S (space group P3121, #152) by PW91 (remark: doubtful: it relaxed to a cell whose proportions differ from the given one's by over 8%) -> calculated band gap 2.02 eV [lab value: S (Fddd): band gap 2.6 eV (300 K)]
AsGaInSb (space group R3m, #160), (11-20) surface, 4.3 Å thick film by PBE -> calculated smallest direct gap 1.611 eV
intermetallic UOs (space group Pm-3m, #221) by r²SCAN -> density 18.05 g/cm³, energy above competing phases 170 meV/atom, cohesive energy 6.82 eV/atom
Pt2TeI6 (space group P-1) by r2SCAN+D4 -> formation energy -0.16 eV/atom
zinc beryllium selenide (Zn2BeSe3) (space group Imm2, #44) by HSE06 -> calculated band gap 3.03 eV
zirconium tantalum nitride (ZrTaN2) (space group R-3m, #166) by r²SCAN -> magnetic moment 0.00 μB/atom
Cd3SeTe2 (space group P3m1, #156), [1-100] axis strained uniaxially by -0.5% by bond-order (force field) -> energy relative to the unstrained cell 0.115 meV/atom, uniaxial stress, positive in tension -0.235 GPa
S2Se2SnTi (space group C2/m, #12), +3% strain along [010], no Poisson relaxation by SCAN -> calculated band gap 0.00 eV
sodium uranium oxide (Na2UO4) (space group Cmmm, #65) by HSE06 -> calculated least direct gap 4.01 eV
niningerite (MgS) by PBE -> calculated smallest direct gap 3.622 eV
ordered Sc0.5Al0.5N (space group R-3m, #166), (0001) biaxial strain, ε = -0.8% by PBEsol -> lattice constant a 3.009 Å, lattice constant c 14.74 Å, density 4.308 g/cm³, mean distance to the nearest neighbour 2.101 Å, shortest distance from Sc to its first shell of neighbours 2.185 Å, longest distance from Sc to its first shell of neighbours 2.185 Å
delafossite CuAlO2 (space group R-3m) by r²SCAN -> density-of-states mass of the electrons 0.87 mₑ, electron mass in the lightest direction 0.40 mₑ, electron mass in the heaviest direction 1.35 mₑ, electrons' distance to the next band at their edge 4.61 eV, density-of-states mass of the holes 17.53 mₑ, hole mass in the lightest direction 1.85 mₑ [lab value: hole mass 0.6 m_e (delafossite 3R, single crystal, in the basal plane, 300 K, ARPES)]